Calculated properties

| crystal | space group | system | theory | remark | result | lab value |
|---|---|---|---|---|---|---|
| Hf3O7 | C2/m | - | r2SCAN+rVV10 | the magnetic order is undecided | maximum atomic magnetic moment μ_max 0.56 μB; saturation magnetisation μ_0M_s 0.03 T | - |
| AlPtIrMn | F-43m | - | MACE-MPA-0 (machine-learned potential) | - | wavenumber of the lowest-lying optical phonon at the Brillouin zone centre (negative if imaginary) 120.0 1/cm | - |
| ScPd2InGa2 | P-3m1 | - | r²SCAN | - | average interband contribution to Im(ε) in the 800–2500 nm range 33 | - |
| beta-Sr2GeN2 | - | - | HSE06 + spin-orbit coupling | - | undoped conductivity σ along lattice vector c divided by scattering time τ at 300 K 2.4 ×10¹⁸ per Ω m s; undoped conductivity σ along lattice vector c divided by scattering time τ at 600 K 4.6 ×10¹⁸ per Ω m s; undoped conductivity σ along lattice vector c divided by scattering time τ at 900 K 6.6 ×10¹⁸ per Ω m s | - |
| Ti2CaO4 | I4_1/a | - | r2SCAN+U | - | formation enthalpy -3.2 eV atom⁻¹ | - |
| GaCr2V6 | C2/m | - | r²SCAN | - | computed band-gap energy 0.0 eV | - |
| IrNb5Ta2 | I4/mmm | - | r²SCAN | - | G-modulus 79.4 GPa; elastic modulus (E) 212 GPa; Poisson's ratio σ 0.33; volumetric mass density 12.2 g/cm3; bulk modulus 210 GPa; universal anisotropy index A^U 0.09 | - |
| BiP3O9 | P2_1/c | mobile electrons | HSE06 + spin-orbit coupling | - | Seebeck coefficient α for a doping density of 1e+18/cm³ at 900 K -773 μV/K; Seebeck coefficient α for a doping density of 1e+19/cm³ at 900 K -574 μV/K; Seebeck coefficient α for a doping density of 1e+20/cm³ at 900 K -376 μV/K; Seebeck coefficient α for a doping density of 1e+21/cm³ at 900 K -176 μV/K | - |
| In2ZnTeS3 | P1 | - | r2SCAN+rVV10 | - | bandgap pressure coefficient αP 24.1 meV/GPa; computed V(dE_g/dV) -0.94 eV; computed change in the smallest direct energy gap per unit volumetric strain -0.94 eV; bulk modulus 38.9 GPa | - |
| PbTl2GeS4 | P2_1/c | - | r2SCAN+rVV10 shifted to the HSE06 gap | - | computed optical absorption onset relative to Eg 0.18 eV; lowest photon energy with direct absorption coefficient α_dir ≥ 10 μm⁻¹ 2.95 eV; direct-transition absorption coefficient α(589 nm) 0.00 per μm; ideal solar cell efficiency η (thickness L = 0.5 μm, direct absorption) 9.6 % | - |
| L12 Ni3Si(110) on top of hexagonal Si3N4(10-10) | - | - | r2SCAN+rVV10 | this method failed a lab check: work of separation | work of separation W_sep 3.09 J m⁻² | - |
| Bi2Pt2Ca | P2_1/m | - | r2SCAN+rVV10 | - | CIELAB lightness L* 75; a* 4; CIELAB b* 2; C* (CIELAB color) 4 | - |
| Fm-3m Co2FeAl(110) on Pn-3m SiC2N4(110) | - | - | r2SCAN+rVV10 with HSE06 band edges | this method failed a lab check: a barrier's change between two metals on one substrate | n-type Schottky barrier height 2.53 eV; p-type Schottky barrier height 3.03 eV | - |
| Ca2MgFeC4O12 | P-1 | - | r2SCAN+U | - | main component Vzz of the EFG tensor at Mg -0.189 ×10²¹ V/m²; EFG asymmetry (Mg) 0.12; Mg NQCC (absolute value) 0.908 MHz; highest-frequency Mg NQR line 0.272 MHz; main component Vzz of the EFG tensor at Fe 20.1 ×10²¹ V/m²; EFG asymmetry (Fe) 0.06 | - |
| Au2Pd5Zr | Pbam | - | r²SCAN | - | unscreened plasma frequency 3.74 eV; rms electron group velocity at EF 5.59 ×10⁵ m/s; product of resistivity and mean free path 22.3 ×10⁻¹⁶ Ω m²; min. plasma freq. 3.03 eV; Drude plasma energy (maximum over directions) 4.73 eV; ρ0λ along the best axis 15.2 ×10⁻¹⁶ Ω m² | - |
| InYLa3 | Cmcm | - | r²SCAN | - | bandwidth of hyperbolic dispersion 0.00 eV; average interband contribution to Im(ε) in the 800–2500 nm range 47 | - |
| ZnLaRbSe3 | Cmcm | - | HSE06 | - | computed band-gap energy 3.0 eV | - |
| high-temperature BaSiO3 | - | temperature: 300 | Boltzmann equation in r2SCAN | - | mean relative phonon linewidth at 300 K (BTE, r2SCAN) 8.26 % | - |
| CuBaF6 | R-3m | - | r²SCAN | - | ε1 at 633 nm 3.8; ε2 at 633 nm 1.6 | - |
| LaNi5In7 | Imm2 | - | r²SCAN | - | cell volume per atom 18 Å³/atom | - |
| PtNb4 | C2/m | - | r²SCAN | - | maximum ρλ over the transport axes 11.0 ×10⁻¹⁶ Ω m² | - |
| AlCaGeH | P4/nmm | - | r2SCAN with the gap of HSE06, with independent particles | - | 193 nm k value of the film 2.11; Re(ñ) of the film at 193 nm 0.85 | - |
| ordered In0.75Al0.25As | Cm | ordered P1 structure with 46% unlike-atom pairs | r²SCAN | - | volumetric mass density 5.170 g/cm3; average nearest-neighbor distance ⟨dNN⟩ 2.539 Å; unit-cell edge length a 13.92 Å; b lattice parameter 8.457 Å; c lattice constant 10.10 Å; conventional unit cell angle β 133.5 deg | - |
| AlYO3(010) surface | Cmcm | top layer 2 Al, then 2 O, from the bulk band edges | r²SCAN | - | VBM depth below vacuum 6.8 eV | - |
| TiCdRbCl6 | Cc | - | r2SCAN+U+rVV10 | - | computed direct gap Eg^dir 1.75 eV | - |
| monolayer PtO2 stacked on monolayer In2Se3-tet | - | - | r2SCAN+rVV10 | - | E_bind 14.24 meV Å⁻²; interface spacing 3.008 Å | - |
| BN | P6_3/mmc | - | r2SCAN+rVV10 | has imaginary modes; without LO-TO splitting | highest Γ-point phonon frequency 1374 1/cm | highest zone-centre phonon 1366 cm⁻¹ (hexagonal, AA' stacking, Raman spectroscopy) |
| PtMoSe3Te | Cm | - | r2SCAN+D3(BJ) | - | formation enthalpy -0.3 eV atom⁻¹ | - |
| MgNi2O4 | P-1 | - | r2SCAN+U | - | main component Vzz of the EFG tensor at Mg 0.75 ×10²¹ V/m²; EFG asymmetry (Mg) 0.54; Mg NQCC (absolute value) 3.62 MHz; highest-frequency Mg NQR line 1.03 MHz | - |
| Hf2ON2 | P1 | - | r2SCAN shifted to the HSE06 gap | - | long-wavelength limit of the optical refractive index n∞ 2.48; electronic contribution to the dielectric constant 6.14; refractive index n (λ = 589 nm) 2.57; Δn(λ → ∞) 0.024; 589 nm birefringence 0.028; Vd 20 | - |
| 3R-MoSeS | R3m | electrons | HSE06 + spin-orbit coupling | - | peak τ-scaled power factor σS²/τ at 300 K 33 ×10¹⁰ W/(m K² s); peak τ-scaled power factor σS²/τ at 600 K 75 ×10¹⁰ W/(m K² s); peak τ-scaled power factor σS²/τ at 900 K 110 ×10¹⁰ W/(m K² s) | - |
| AuCa2SrBa | P4/mmm | - | r²SCAN | - | ε1 at 633 nm -5.5; ε2 at 633 nm 8.1 | - |